Simulation summary

Crystal; Symmetry; System; Method; Volume [Å³/atom]; measured
hexagonal Hf3Ti2Sn3; No. 193; -; DFT-r2SCAN; 20.4; -
cubic trisilicon tetranitride; -; +1.6% uniaxial strain along [001]; PET-OMAD-S (machine-learned potential); 8.4; unstrained Si3N4 (P63/m): volume 10.39 Å³/atom (150 K, diffraction)
3R-niobium(IV) sulfide; -; +1% uniaxial strain along [11-20]; DFT (LDA); 18.1; -
tetragonal Ni5GaAs; No. 123; -; rMS-RPBEl; 11.9; -
C20H24N8O6S6; P-1; -; r2SCAN+rVV10; 10.3; -
C12H18NiO4; P-1; -; r2SCAN+rVV10; 8.4; volume 9.21 Å³/atom (293 K, diffraction)
monoclinic Na3Fe2Cl8; No. 12; -; r2SCAN+U+rVV10; 24.6; -
cubic YbCoH3; No. 221; -; DFT-r2SCAN; 8.6; -
monoclinic AuIn5Te8; No. 5; -; r2SCAN+rVV10; 34.7; -
Rb2ZrClI3Br2; Cm; -; r2SCAN+rVV10+SOC; 37.0; -
cubic cadmium monoxide (CdO); No. 225; +0.8% biaxial strain in the (001) plane; PET-OMAD-S (machine-learned potential); 13.1; unstrained CdO (Fm-3m): volume 12.94 Å³/atom (diffraction)
CoPa6Cl15; Im-3m; -; r2SCAN+U+rVV10; 29.6; -
monoclinic Y5Se6; No. 12; -; r2SCAN+rVV10; 25.4; -
trigonal HgPuSnCl6; No. 149; -; r2SCAN+rVV10; 30.4; -
RuPoBr6; R-3m; -; r2SCAN+rVV10; 38.1; -
NbSi2; Cmcm; -; r2SCAN+rVV10; 14.9; NbSi2 (P6222): volume 14.60 Å³/atom (diffraction)
hexagonal tantalum(IV) selenide (TaSe2); No. 194; -; rev-vdW-DF2; 24.3; volume 21.58 Å³/atom (diffraction)
Ta2GeSi3; Cm; -; r2SCAN+SOC; 14.9; -
orthorhombic Ni9Al6Si10; No. 44; -; DFT-r2SCAN; 13.1; -
hexagonal ruthenium monoboride (RuB); No. 187; at 4.5 GPa; PET-MAD-S 1.6 (machine-learned potential); 9.9; -
Zn(VxCr1−x)2O4 (x = 0.25); No. 227; configurationally random alloy; r2SCAN+U; 10.4; -
orthorhombic diyttrium tritelluride (Y2Te3); No. 70; -; SevenNet-l3i5 (machine-learned potential); 35.7; -
GdLuO3; P3m1; 1 + 1 superlattice; DFT-PBEsol; 13.2; -
monoclinic HgAl2Se3; No. 12; -; r2SCAN+rVV10; 26.7; -